{"formula": "LaAl20Cr2 (Fd-3m, 184 atoms per cell, 293 K, diffraction)", "source": "lab-measured", "volume of the conventional unit cell": "3082 Å³, or 16.75 Å³ per atom"}
{"formula": "AuSb2 (C2 (pyrite type), Pa-3, 12 atoms per cell, diffraction)", "source": "lab-measured", "volume of the conventional unit cell": "294.1 Å³, or 24.51 Å³ per atom"}
{"formula": "Y2RhSi3 (AlB2-derived hexagonal, P63/mmc, Z = 4, powder X-ray diffraction)", "source": "lab-measured", "volume of the conventional unit cell": "451.9 Å³, or 18.83 Å³ per atom"}
{"formula": "ZnIn2Te4 (defect chalcopyrite, I-4, 14 atoms per cell, 298 K)", "source": "lab-measured", "volume of the conventional unit cell": "455.5 Å³, or 32.53 Å³ per atom"}
{"formula": "SiS2 (I-42d, 12 atoms per cell, diffraction)", "source": "lab-measured", "volume of the conventional unit cell": "256.1 Å³, or 21.34 Å³ per atom"}
{"formula": "MoC (simple hexagonal, P-6m2, Z = 1)", "source": "lab-measured", "volume of the conventional unit cell": "20.47 Å³, or 10.23 Å³ per atom"}
{"formula": "AgB(CN)4 (cubic, P-43m, Z = 1)", "source": "lab-measured", "volume of the conventional unit cell": "188.3 Å³, or 18.83 Å³ per atom"}
{"formula": "PdF2 (rutile, P42/mnm, Z = 2, X-ray powder diffraction)", "source": "lab-measured", "volume of the conventional unit cell": "83.24 Å³, or 13.87 Å³ per atom"}
{"formula": "Ga4Bi2O9 (Pbam, Z = 2, 300 K, diffraction)", "source": "lab-measured", "volume of the conventional unit cell": "388.4 Å³, or 12.95 Å³ per atom"}
{"formula": "Al2Ag2Bi2S3Cl8 (P-62c, Z = 2, X-ray diffraction)", "source": "lab-measured", "volume of the conventional unit cell": "914.7 Å³, or 26.90 Å³ per atom"}
{"formula": "LaAlO3 (perovskite, Pm-3m, Z = 1)", "source": "lab-measured", "volume of the conventional unit cell": "53.92 Å³, or 10.78 Å³ per atom"}
{"formula": "H6C3N4O3 (C2/c, Z = 8, diffraction)", "source": "lab-measured", "volume of the conventional unit cell": "1109 Å³, or 8.67 Å³ per atom"}
{"formula": "NpP (NaCl type, Fm-3m, Z = 4)", "source": "lab-measured", "volume of the conventional unit cell": "176.6 Å³, or 22.07 Å³ per atom"}
{"formula": "AlPO4 (P3221, Z = 3)", "source": "lab-measured", "volume of the conventional unit cell": "231.3 Å³, or 12.85 Å³ per atom"}
{"formula": "PrZn (CsCl type, Pm-3m, 2 atoms per cell, 298 K)", "source": "lab-measured", "volume of the conventional unit cell": "49.75 Å³, or 24.88 Å³ per atom"}
{"formula": "Th3P4 (I-43d, Z = 4, diffraction)", "source": "lab-measured", "volume of the conventional unit cell": "639.8 Å³, or 22.85 Å³ per atom"}
{"formula": "Zr4Ni2N (Fd-3m, Z = 16, powder, X-ray diffraction)", "source": "lab-measured", "volume of the conventional unit cell": "1802 Å³, or 16.09 Å³ per atom"}
{"formula": "HoAlO3 (Pnma, 20 atoms per cell, diffraction)", "source": "lab-measured", "volume of the conventional unit cell": "203.3 Å³, or 10.16 Å³ per atom"}
{"formula": "K3Ni2F7 (Sr3Ti2O7 type, I4/mmm, Z = 2)", "source": "lab-measured", "volume of the conventional unit cell": "339.7 Å³, or 14.15 Å³ per atom"}
{"formula": "NbO (Pm-3m, 6 atoms per cell)", "source": "lab-measured", "volume of the conventional unit cell": "74.25 Å³, or 12.37 Å³ per atom"}
{"formula": "P2S2O3 (I-4c2, Z = 8, diffraction)", "source": "lab-measured", "volume of the conventional unit cell": "1131 Å³, or 20.20 Å³ per atom"}
{"formula": "ThP2O9 (Pbca, Z = 8, diffraction)", "source": "lab-measured", "volume of the conventional unit cell": "1507 Å³, or 15.70 Å³ per atom"}
{"formula": "Sn4Ir (I41/acd, 40 atoms per cell, diffraction)", "source": "lab-measured", "volume of the conventional unit cell": "906.5 Å³, or 22.66 Å³ per atom"}
{"formula": "NaCaVO4 (Cmcm, 28 atoms per cell, diffraction)", "source": "lab-measured", "volume of the conventional unit cell": "386.4 Å³, or 13.80 Å³ per atom"}